* PbFCl-type CaFCl, (001) in-plane biaxial strain of +3%: DFT-r2SCAN conduction-band effective mass 0.66 m0
* Y2Ge2Te5 (P-3m1): rVV10 conduction-band effective mass 0.18 m0
* HfSiO4 (I41/amd), at 6 GPa: DFT-PBE (remark: doubtful) conduction-band effective mass 3.04 m0
* MgZnSe2 (P3m1): LDA+SOC conduction-band effective mass 0.12 m0
* wurtzite AlP (P63mc): rSCAN conduction-band effective mass 0.32 m0
* GaYN2 (P3m1), (11-20) in-plane biaxial strain of -0.75%: DFT-PBEsol conduction-band effective mass 0.14 m0
* cubic BaF2, at 5 GPa: DFT-PBEsol conduction-band effective mass 0.47 m0
* 2H-ZnS, ε_[0001] = -3%, uniaxial: vdW-DF conduction-band effective mass 0.17 m0; vs experiment: unstrained ZnS (P63mc): electron mass = 0.28 m_e (experimental value quoted from Madelung's 1992 compilation)
* Mg2TeSe (Cm): vdW-DF-C09 conduction-band effective mass 0.20 m0
* rock-salt SrS (Fm-3m), (001) in-plane biaxial strain of +1.2%: DFT-PBE (remark: doubtful) conduction-band effective mass 0.42 m0
* InB3N4 (P-43m): DFT-PBEsol conduction-band effective mass 0.90 m0
* Mg4Li2O5 (P-3m1): DFT-r2SCAN conduction-band effective mass 0.43 m0
* rock-salt CsF, (001) in-plane biaxial strain of -3%: DFT-r2SCAN conduction-band effective mass 0.58 m0
* LuNbO4 (I41/amd): DFT (LDA) conduction-band effective mass 0.93 m0
* wurtzite-derived ZnSiN2: DFT-r2SCAN conduction-band effective mass 0.35 m0
* vacancy-ordered double perovskite SnCs2Cl6, ε_biax = +1% in the (001) plane, all other strains zero: GLLB-SC conduction-band effective mass 0.75 m0
* KLi2Sb (Fm-3m): DFT (LDA) conduction-band effective mass 0.49 m0
* half-Heusler NiScSb (F-43m): rSCAN conduction-band effective mass 0.81 m0
* loellingite FeAs2, ε_[100] = -1.5%, uniaxial: DFT (LDA) (remark: doubtful: the gap is so narrow that the bands may be inverted) conduction-band effective mass 1.61 m0
* rhombohedral TiBaO3, ε_[0001] = -1.5%, uniaxial: DFT-r2SCAN conduction-band effective mass 0.93 m0; vs experiment: TiBaO3 (P4mm): electron mass = 6.5 m_e (n-type)
* wurtzite ZnO: DFT (LDA) conduction-band effective mass 0.15 m0; vs experiment: electron mass = 0.28 m_e (wurtzite, isotropic)
* YScP2O8 (I-4m2): DFT-PBEsol conduction-band effective mass 3.04 m0
* rutile SnO2 (P4_2/mnm): DFT (LDA) conduction-band effective mass 0.18 m0; vs experiment: electron mass = 0.3 m_e (density-of-states)
* fluorite CdF2, (001) in-plane biaxial strain of +2.4%: MS2 conduction-band effective mass 0.38 m0; vs experiment: unstrained CdF2 (Fm-3m): electron mass = 0.4 m_e
* rock-salt BaTe (Fm-3m), +2% biaxial strain in the (001) plane, other dimensions held: revPBE (remark: doubtful) conduction-band effective mass 0.29 m0
* zinc-blende CdTe: PBE+SOC conduction-band effective mass 0.05 m0; vs experiment: electron mass = 0.11 m_e (298 K)
* c-BAs, at 10 GPa: GFN1-xTB (tight binding) conduction-band effective mass 0.33 m0
* SnSiO4 (P2/c): DFT-r2SCAN conduction-band effective mass 0.32 m0
* AlIn2N3 (Imm2): RPBE+D3 conduction-band effective mass 0.10 m0
* SnSiGe2O8 (P-1), -0.5% biaxial strain in the (001) plane: DFT-PBE conduction-band effective mass 0.24 m0
* AlYN2 (P3m1), (0001) in-plane biaxial strain of +3%: PBEsol+SOC conduction-band effective mass 0.23 m0
* wurtzite BP (P6_3mc): GFN1-xTB (tight binding) conduction-band effective mass 0.54 m0; vs experiment: BP (zincblende, F-43m): electron mass = 0.67 m_e (300 K)